Computed values

Task: estimate the r²SCAN result for Ag substituting for Ru in Ti2Ru (P4/mmm) (1 in 8).
Answer: a-axis length 3.081 Å, cell parameter along the c axis 9.808 Å, average distance from the impurity site to the 8 nearest atoms 2.727 Å and relative change in volume per atom 1.238 %

As measured, BaZnF4 (Cmc21) has a = 4.204, b = 14.573, c = 5.848 Å (290 K, diffraction, on the paper's own axes).
Q: What does r²SCAN give for BaZnF4 (Cmc21)?
A: The a-axis length is 4.213 Å, the unit cell dimension b is 14.517 Å and the cell parameter along the c axis is 5.819 Å.

Task: estimate the HSE06 result for In2Al3GaAs4P2 (Cm).
Answer: a-axis length 21.20 Å, unit cell dimension b 4.063 Å, cell parameter along the c axis 7.034 Å, ρ 4.310 g cm⁻³, average distance from each atom to its closest neighbor 2.467 Å and lattice angle β of the conventional cell 109.4 deg

Q: What does r²SCAN give for P incorporated on the Se sublattice (P_Se) (site 1 of 2) in tetragonal ordered PbSe0.5Te0.5 (P4/mmm, no. 123) (site fraction 1/6)?
A: The a-axis length is 4.481 Å, the cell parameter along the c axis is 19.04 Å, the average distance from the impurity site to the 6 nearest atoms is 3.063 Å and the relative change in volume per atom is -1.294 %.

Q: What does r²SCAN give for orthorhombic Ca6Zn5Sn (Immm, no. 71)?
A: The a-axis length is 5.190 Å, the unit cell dimension b is 7.421 Å and the cell parameter along the c axis is 15.62 Å.

In experiments on Cu3Sn (Cmcm), a = 5.52, b = 47.79, c = 4.333 Å (293 K, diffraction, on the paper's own axes).
Task: estimate the AM05 result for ε-Cu3Sn (Cmcm).
Answer: a-axis length 5.436 Å, unit cell dimension b 47.473 Å and cell parameter along the c axis 4.271 Å

Measurements on unstrained Sb2Te3 (R-3m) find a density of 6.5 g/cm³ (300 K). Measurements on unstrained Sb2Te3 (rhombohedral tetradymite type, R-3m) find a = 4.26 Å.
Q: What does r2SCAN+D3(BJ) give for rhombohedral Sb2Te3 (R-3m) (+0.8% uniaxial strain along [1-100])?
A: The a-axis length is 4.304 Å, the cell parameter along the c axis is 30.84 Å, the ρ is 6.337 g cm⁻³, the average distance from each atom to its closest neighbor is 3.031 Å, the shortest bond length from Te to its first coordination sphere is 2.998 Å and the longest Te–neighbour distance in the first coordination sphere is 3.167 Å.

Task: estimate the HSE06 result for orthorhombic Rb2AuCl (Cmcm, no. 63) (+1.2% [010] uniaxial strain).
Answer: a-axis length 4.771 Å, unit cell dimension b 26.63 Å, cell parameter along the c axis 4.818 Å, ρ 4.375 g cm⁻³, average distance from each atom to its closest neighbor 3.221 Å and shortest bond length from Au to its first coordination sphere 3.003 Å